DFT results

Experimentally, SrSb2O6 (P-31m) has a band gap of 5.0 eV (powder, optical). At the HSE06 hybrid DFT level, PbSb2O6-type SrSb2O6 (P-31m) shows a calculated least direct gap of 5.06 eV and a calculated band gap with spin-orbit coupling of 4.83 eV.
At the HSE06 hybrid DFT level, WMo2Se4S2 (P3m1) shows a calculated least direct gap of 1.32 eV, a calculated band gap with spin-orbit coupling of 1.13 eV and a calculated least direct gap with spin-orbit coupling of 1.21 eV.
According to HSE06 hybrid DFT, Ti3O3N2 (Cm) has a calculated least direct gap of 2.97 eV and a calculated band gap with spin-orbit coupling of 2.84 eV.
At the r2SCAN meta-GGA level, BaYb2Mo4O16 (C2/c) shows a calculated least direct gap of 0.78 eV and a calculated band gap with spin-orbit coupling of 0.77 eV.
According to HSE06 hybrid DFT, CeU2O6 (Immm) has a calculated least direct gap of 0.79 eV.
At the HSE06 hybrid DFT level, Cu3V2O9(O2) (C2/m) shows a calculated least direct gap of 1.52 eV.
Experiment gives In2O3 (Ia-3) a band gap of 2.8 eV (cubic) and an optical gap of 3.7 eV. At the HSE06 hybrid DFT level, bixbyite indium sesquioxide (Ia-3) shows a calculated least direct gap of 2.60 eV and a calculated band gap with spin-orbit coupling of 2.59 eV.
According to HSE06 hybrid DFT, ordered Ba0.8Sr0.2O (I4/m) has a calculated least direct gap of 3.49 eV.
According to HSE06 hybrid DFT, K3UV2Se6 (C2/m) has a calculated least direct gap of 1.41 eV.
In experiments on In0.5Ga0.5P (alloy, F-43m), the band gap is 1.9 eV (295 K). At the HSE06 hybrid DFT level, CuAu-type In0.5Ga0.5P shows a calculated least direct gap of 1.82 eV.
At the HSE06 hybrid DFT level, Zn3In2Te6 (C2) shows a calculated least direct gap of 1.61 eV.
Experiment gives TiS3 (P21/m) a band gap of 1.3 eV. At the mTASK level, titanium trisulphide (P21/m) (structure from r2SCAN with the rVV10 vdW correction) shows a calculated least direct gap of 0.92 eV.